According to DFT (r2SCAN), Ta₃VC₄ in Cmmm, No. 65 has an E_form of -0.68 eV atom⁻¹. According to DFT (PBEsol), KYTe₂ in R3̄m, No. 166 has an E_form of -1.40 eV atom⁻¹. At the r²SCAN+rVV10 level, samarium oxychloride (SmOCl) in R3̄m, No. 166 shows an E_form of -3.45 eV atom⁻¹. In the lab, SmOCl (P4/nmm) shows a formation enthalpy of -994.9 kJ/mol (powder, average of published experimental values). At the r²SCAN+rVV10 level, Rb₂NaAlSb₂ in Ibam, No. 72 shows an E_form of -0.61 eV atom⁻¹. At the r²SCAN+D4 level, SbCl3 in Pnma shows an E_form of -1.08 eV atom⁻¹. Experiment gives it a formation enthalpy of -380 kJ/mol. According to r²SCAN0, beryllium chloride (BeCl₂) in I4̄3m, No. 217 has an E_form of -1.67 eV atom⁻¹. When BeCl2 (α) is measured, the formation enthalpy is -490.4 kJ/mol (298 K). According to r²SCAN+rVV10, mercurous molybdate (Hg₂MoO₄) in P2/c, No. 13 has an E_form of -1.35 eV atom⁻¹. According to DFT (r2SCAN), double perovskite Ba₂ScSbO₆ has an E_form of -2.96 eV atom⁻¹. According to DFT (r2SCAN), LaRe₄Ge₂ in P4₂/mnm, No. 136 has an E_form of -0.18 eV atom⁻¹. At the DFT (r2SCAN) level, Cu₂GaSiPS₃ in Pmn2₁, No. 31 shows an E_form of -0.51 eV atom⁻¹. At the DFT (r2SCAN) level, CsCl-type RhIn in Pm3̄m, No. 221 shows an E_form of -0.51 eV atom⁻¹. According to r²SCAN+rVV10, Cs₅S₂Cl in Pna2₁, No. 33 has an E_form of -1.51 eV atom⁻¹.